## LaGeSbO6 (P312)
r²SCAN results
modulus of rigidity (G): 64.1 GPa
E-modulus: 169 GPa
Poisson's ratio ν: 0.32
D_calc: 5.97 g/cc
K: 149 GPa
universal anisotropic index: 0.99

## Y4Ti3O12 (P-1, No. 2)
r²SCAN results
modulus of rigidity (G): 60.2 GPa
E-modulus: 158 GPa
Poisson's ratio ν: 0.31
D_calc: 4.79 g/cc
K: 138 GPa
universal anisotropic index: 0.41

## NbRhGe (F-43m, No. 216)
r²SCAN results
modulus of rigidity (G): 77.0 GPa
E-modulus: 204 GPa
Poisson's ratio ν: 0.32
D_calc: 8.51 g/cc
K: 190 GPa
universal anisotropic index: 0.32

## rutile germanium dioxide
r²SCAN results
modulus of rigidity (G): 149 GPa
E-modulus: 373 GPa
Poisson's ratio ν: 0.25
D_calc: 6.22 g/cc
K: 244 GPa
universal anisotropic index: 1.1
measured: shear modulus 150.8 GPa (rutile structure, 298 K, isotropic average), Young's modulus 378 GPa (tetragonal), Poisson's ratio 0.26 (tetragonal, isotropic average), density 6.239 g/cm³ (tetragonal, 298 K), bulk modulus 259 GPa (single crystal, ultrasonics)

## Nb2Ru3Al (P4/mmm, No. 123)
r²SCAN results
modulus of rigidity (G): 92.3 GPa
E-modulus: 246 GPa
Poisson's ratio ν: 0.33
D_calc: 9.54 g/cc
K: 241 GPa
universal anisotropic index: 0.12

## Ba4Nd4Zn3PtO15 (P63mc, No. 186)
r2SCAN+rVV10 results
modulus of rigidity (G): 61 GPa
E-modulus: 156 GPa

## Pt2Ag (P-3m1, No. 164)
r²SCAN results
modulus of rigidity (G): 60 GPa
E-modulus: 164 GPa

## Sr3Pd7Sn2 (R-3m, No. 166)
r²SCAN results
modulus of rigidity (G): 32.3 GPa
E-modulus: 86.2 GPa
Poisson's ratio ν: 0.33
D_calc: 8.24 g/cc
K: 86.2 GPa
universal anisotropic index: 0.43

## BiSnSbO6 (P-31c)
r²SCAN results
modulus of rigidity (G): 66.6 GPa
E-modulus: 173 GPa
Poisson's ratio ν: 0.30
D_calc: 7.34 g/cc
K: 138 GPa
universal anisotropic index: 0.60

## MnVTe4 (P2/m)
r2SCAN+rVV10 results
modulus of rigidity (G): 17.0 GPa
E-modulus: 44.1 GPa
Poisson's ratio ν: 0.30
D_calc: 6.50 g/cc
K: 34.0 GPa
universal anisotropic index: 1.6

## Au3InSn (Pmmn, No. 59)
r²SCAN results
modulus of rigidity (G): 10.2 GPa
E-modulus: 29.6 GPa
Poisson's ratio ν: 0.44
D_calc: 12.9 g/cc
K: 79.2 GPa
universal anisotropic index: 5.8

## Ca2Cu6P5 (I4/mmm, No. 139)
r²SCAN results
modulus of rigidity (G): 55.3 GPa
E-modulus: 141 GPa
Poisson's ratio ν: 0.28
D_calc: 5.26 g/cc
K: 107 GPa
universal anisotropic index: 0.64

## strontium fluoride (Amm2, No. 38)
r²SCAN results
modulus of rigidity (G): 34 GPa
E-modulus: 90 GPa
measured: SrF2 (Fm-3m): Young's modulus 85 GPa (single crystal); SrF2 (cubic, Fm-3m): shear modulus 35 GPa (293 K, polycrystal average from single-crystal data)

## Tm3Rh3Ga8 (Immm, No. 71)
r²SCAN results
modulus of rigidity (G): 52.7 GPa
E-modulus: 136 GPa
Poisson's ratio ν: 0.29
D_calc: 9.35 g/cc
K: 108 GPa
universal anisotropic index: 0.22

## K2WBr2Cl4 (I4/m, No. 87)
r2SCAN+U+rVV10 results
modulus of rigidity (G): 8.7 GPa
E-modulus: 22.4 GPa
Poisson's ratio ν: 0.29
D_calc: 3.77 g/cc
K: 17.9 GPa
universal anisotropic index: 0.58

## CuBSeS (I212121, No. 24)
r²SCAN results
modulus of rigidity (G): 60 GPa
E-modulus: 151 GPa

## Cu9Zn2Ge (P4/mmm, No. 123)
r²SCAN results
modulus of rigidity (G): 50.5 GPa
E-modulus: 136 GPa
Poisson's ratio ν: 0.35
D_calc: 8.90 g/cc
K: 148 GPa
universal anisotropic index: 2.0

## Ta4OsC3 (P63/mmc, No. 194)
r²SCAN results
modulus of rigidity (G): 154 GPa
E-modulus: 397 GPa

## LaNi9In2 (P4/mbm, No. 127)
r²SCAN results
modulus of rigidity (G): 64.7 GPa
E-modulus: 169 GPa
Poisson's ratio ν: 0.31
D_calc: 8.99 g/cc
K: 146 GPa
universal anisotropic index: 0.14

## Hf2CoIn (C2/m)
r²SCAN results
modulus of rigidity (G): 49.4 GPa
E-modulus: 129 GPa
Poisson's ratio ν: 0.31
D_calc: 11.4 g/cc
K: 113 GPa
universal anisotropic index: 0.75

## AsSe2 (C2)
r²SCAN results
modulus of rigidity (G): 6 GPa
E-modulus: 16 GPa

## Na2Sc5AlSn2O2 (I4/mmm, No. 139)
r²SCAN results
modulus of rigidity (G): 32 GPa
E-modulus: 79 GPa

## LaCuAu4Al2 (R-3m, No. 166)
r²SCAN results
modulus of rigidity (G): 36.7 GPa
E-modulus: 99.1 GPa
Poisson's ratio ν: 0.35
D_calc: 11.4 g/cc
K: 109 GPa
universal anisotropic index: 1.4

## ScGaAs2 (Cmc21, No. 36)
r²SCAN results
modulus of rigidity (G): 37 GPa
E-modulus: 93 GPa

## CaTa3S6 (P63/mcm, No. 193)
r²SCAN results
modulus of rigidity (G): 46.6 GPa
E-modulus: 115 GPa
Poisson's ratio ν: 0.24
D_calc: 6.20 g/cc
K: 69.0 GPa
universal anisotropic index: 0.95

## VMn3Ir4 (Pmmm, No. 47)
r²SCAN results
modulus of rigidity (G): 126 GPa
E-modulus: 320 GPa
Poisson's ratio ν: 0.27
D_calc: 15 g/cc
K: 233 GPa
universal anisotropic index: 0.68

## matlockite-type lead fluoroiodide
r2SCAN+rVV10 results
modulus of rigidity (G): 14.6 GPa
E-modulus: 37.1 GPa
Poisson's ratio ν: 0.27
D_calc: 7.43 g/cc
K: 22.2 GPa
universal anisotropic index: 2.0

## HfTa2Co2CuInSnGe (P3m1)
r²SCAN results
modulus of rigidity (G): 89.3 GPa
E-modulus: 226 GPa

## MgWN2 (R3m, No. 160)
r²SCAN results
modulus of rigidity (G): 210 GPa
E-modulus: 503 GPa

## YInTe2 (C2/m)
r2SCAN+rVV10 results
modulus of rigidity (G): 13.5 GPa
E-modulus: 34.9 GPa
Poisson's ratio ν: 0.29
D_calc: 5.53 g/cc
K: 26.9 GPa
universal anisotropic index: 2.1

## Sc3TaN4 (Cmmm)
r²SCAN results
modulus of rigidity (G): 187 GPa
E-modulus: 449 GPa

## Ga2AlAs3 (Cc)
r²SCAN results
modulus of rigidity (G): 47 GPa
E-modulus: 116 GPa